Simulation summary

niobium monoxide (space group Pm3̄m, cubic), partner: Ag(001), face: (1 0 0) / r2SCAN meta-GGA / work of adhesion to Ag(001) by r2SCAN 2.23 J/m²
MnCu₃ (space group Pm3̄m, cubic) / r2SCAN+DMFT at 600 K with a fixed double counting, paramagnetic / paramagnet's gap by DMFT 0.0 eV / largest instantaneous local moment along one axis by DMFT 3.70 μB / paramagnet's largest lasting local moment along one axis by DMFT 3.60 μB
rocksalt sodium bromide / LAK (remark: without LO-TO splitting) / highest zone-center phonon 144 cm-1 [measured: NaBr (Fm-3m): highest zone-centre phonon 135 cm⁻¹ (film, far-infrared transmission)]
Ti₂Ni₃Cu₂ (space group C2/m, monoclinic) / r2SCAN meta-GGA / interband ε2 (3 eV) 23 / interband ε2 (5 eV) 8.6
InAl₅SbAs₅ (space group P3m1, trigonal) / PET-OMAD-S (machine-learned potential) / volume 25 Å³/atom
alpha-SrSiO3 (space group C2/c), +2.4% biaxial strain in the (001) plane / r2SCAN meta-GGA / energy relative to the unstrained cell 5.576 meV/atom / mean in-plane stress, positive in tension 2.429 GPa
CaY₄In₅ (space group P4/mmm, tetragonal) / r2SCAN meta-GGA / nearest neighbours (Y–In) 3.24 Å / nearest neighbours (Ca–In) 3.31 Å
Cs₂Zn₂S₃ (space group C2/m, monoclinic) / r2SCAN+rVV10 / energy above hull 53 meV/atom / cohesive energy 3.19 eV/atom / density 4.36 g/cm³
Ni₇(PO₄)₆ (space group C2/m, monoclinic) / HSE06 hybrid DFT / sizes of the largest moments within atomic spheres (Ni) 1.68 μB
Ag₂HgSiO₄ (space group Fmm2, orthorhombic) / HSE06 hybrid DFT / computed band gap 1.1 eV
Rh₃Pt₄ (space group Immm, orthorhombic), at 2 GPa / r2SCAN meta-GGA / lattice constant a 2.742 Å / lattice constant b 3.868 Å / lattice constant c 19.21 Å / density 17.75 g/cm³ / mean distance to the nearest neighbour 2.726 Å / shortest distance from Rh to its first shell of neighbours 2.719 Å
BaPdSn₆ (space group P4/mmm, tetragonal) / r2SCAN meta-GGA / field gradient Vzz (Ba) 6.03 ×10²¹ V/m² / field gradient's asymmetry (Ba) 0.00 / quadrupole coupling size (Ba) 34.4 MHz / highest NQR line (Ba) 17.2 MHz / field gradient Vzz (Pd) 0.65 ×10²¹ V/m² / field gradient's asymmetry (Pd) 0.00
As₂P (space group P1, triclinic) / r2SCAN meta-GGA / mean Bader basin volume (As) 23.5 Å³ / mean Bader basin volume (P) 22.8 Å³
La₃Ru₂Sn₂ (space group Immm, orthorhombic) / r2SCAN meta-GGA / mean Bader charge (La) 1.38 e / mean Bader charge (Ru) -1.01 e / mean Bader charge (Sn) -1.06 e
Pt₂Ga (space group Fm3̄m, cubic), (111) surface / r2SCAN meta-GGA / surface energy 1.6 J/m2
Au5AgSb (space group P4/mmm), neutral Au-on-Ag antisite, 28-atom cell, from the pure elements / HSE06 hybrid DFT (remark: doubtful: it includes the strain energy of another functional's geometry) / formation energy 0.1 eV